Computed values

the RPA on formation and cohesion (on r²SCAN's orbitals) gives Ti$_2$PbC (titanium lead carbide) in P6$_3$/mmc an E$_{coh}$ (RPA) of 5.46 eV per atom.
the RPA on formation and cohesion (on r²SCAN's orbitals) gives rock-salt ScSe in Fm-3m an E$_{coh}$ (RPA) of 4.90 eV per atom and an E$_f$ (RPA) of -1.75 eV per atom.
the RPA on formation and cohesion (on r²SCAN's orbitals) predicts that CrB-type HfAl in Cmcm has an E$_{coh}$ (RPA) of 5.18 eV per atom and an E$_f$ (RPA) of -0.39 eV per atom. In the lab, it shows a formation enthalpy of -79.79 kJ/mol (direct synthesis calorimetry).